Formula & Symmetry & System & measured & Functional & Remark & Result \\
\hline
TaMoN$_{2}$ & Pmm2 & - & - & DFT (PBEsol) & - & bulk modulus 366 GPa \\
ScZr$_{2}$Br$_{2}$Cl$_{5}$ & C2 & - & - & r²SCAN+rVV10 & - & formation energy from the elements -2.04 eV per atom \\
AcHO & F$\bar{4}$3m & - & - & r²SCAN+D4 & - & formation energy from the elements -2.38 eV per atom \\
In$_{2}$Se$_{3}$ & P31m & - & In2Se3 (α): band gap = 1.2 eV & r2SCAN meta-GGA & - & calculated VBM–CBM gap 0.36 eV \\
AlScIn2N4 & R3m & - & - & vdW-DF-cx & - & formation energy from the elements -0.91 eV per atom \\
BaSrTiO4 & I4mm & - & - & HSE06 hybrid DFT & - & net spin moment 0.00 μB/atom \\
VZr$_{2}$CN$_{2}$ & P3m1 & - & - & DFT (PBEsol) & - & lowest optical phonon frequency at Γ (imaginary shown as negative) 140.9 cm⁻¹ \\
Sn$_{3}$IrBO$_{3}$ & R3 & - & - & r²SCAN+rVV10 & - & quadrupolar splitting (QS) of tin-119 4.91 mm/s \\
fluorite-type SnO$_{2}$ & - & - & SnO2 (P42/mnm): volume = 11.97 Å³/atom (diffraction) & rev-vdW-DF2 & - & cell volume per atom 11.7 Å³/atom \\
Ru$_{3}$Cu & P$\bar{6}$m2 & - & - & MACE-MPA-0 (machine-learned potential) & - & polycrystalline shear modulus in the Voigt-Reuss-Hill approximation 123.3 GPa; Hill Young's modulus E$_{H}$ 318.6 GPa; single-crystal elastic constant C11 465.1 GPa; single-crystal elastic constant C12 168.2 GPa; single-crystal elastic constant C13 156.4 GPa; single-crystal elastic constant C33 410.6 GPa \\
3C-SiC & F-43m & +1% uniaxial strain along [110] & unstrained SiC (zincblende, F-43m): electron mass = 0.31 m_e & DFT (PBEsol) & doubtful: the result may have an error that comes from the set-up or the analysis & effective mass of electrons 0.29 m₀ \\
Mg$_{3}$Au$_{2}$Bi & P4/mmm & - & - & DFT (PBEsol) & - & phonon contribution to the resistivity at T = 300 K along the best-conducting axis 9.67 micro-ohm cm; ratio of the resistivity along the least conductive direction to that along the most conductive 1.75; Ziman resistivity ρ$_{e}$-ph at T = 77 K 2.57 micro-ohm cm; phonon-limited temperature coefficient of resistivity α (300 K) 0.34 % per K; electron mean free time in the Drude model at 300 K 7.4 fs; plasma frequency (PBEsol) 7.64 eV \\
SbTeI & C2/m & - & - & derived from G₀W₀@r²SCAN & - & calculated absolute deviation of the G₀W₀ quasiparticle gap from 0.8 eV 0.59 eV \\
TiAgNiAl & P4mm & - & - & DFT (PBEsol) & - & lowest optical phonon frequency at Γ (imaginary shown as negative) 106.5 cm⁻¹ \\
Hg$_{2}$UO$_{4}$ & Cmmm & - & - & r²SCAN+rVV10 & - & net spin moment 0.00 μB/atom \\
Na2HfCl6 & P-31m & - & - & HSE06 hybrid DFT & - & calculated VBM–CBM gap 5.52 eV \\
Na$_{3}$H(OH)$_{2}$ & Imm2 & - & - & r2SCAN meta-GGA & - & net spin moment 0.00 μB/atom \\
CuAu-ordered In$_{0.5}$Ga$_{0.5}$P & - & - & - & PET-OMAD-S (machine-learned potential) & - & cell volume per atom 22.7 Å³/atom \\
Th3O2Te3Cl2 & P21/m & - & - & r²SCAN+rVV10 & - & ρ 8.09 g/cm3; atomisation energy per atom 6.02 eV per atom \\
NaZn$_{2}$ScO$_{4}$ & P$\bar{3}$m1 & - & - & HSE06 hybrid DFT & - & net spin moment 0.00 μB/atom \\
NaVO2 & I41/amd & - & NaVO2 (C2/m): ordered moment = 0.98 μB (powder, for V) & r²SCAN+U & - & maximum local magnetic moment 1.54 Bohr magnetons; μ_0M_s 0.00 T; ferromagnetic stabilization energy relative to the lowest competing magnetic order -19 meV per magnetic atom \\
K2OsO2Cl4 & I4/mmm & - & density = 3.4 g/cm³ (tetragonal, single crystal) & rev-vdW-DF2 & - & ρ 3.56 g/cm3; signed distance to the hull of all other phases (positive above) 1 meV per atom \\
CaNiC & P4$_{2}$/mmc & - & - & r2SCAN meta-GGA & - & maximum local magnetic moment 0.46 Bohr magnetons; μ_0M_s 0.00 T; ferromagnetic stabilization energy relative to the lowest competing magnetic order -13 meV per magnetic atom \\
ScTaPt$_{2}$Sn$_{2}$ & I$\bar{4}$2d & start: r²SCAN & - & GW (G₀W₀@r²SCAN) & - & calculated VBM–CBM gap 1.47 eV \\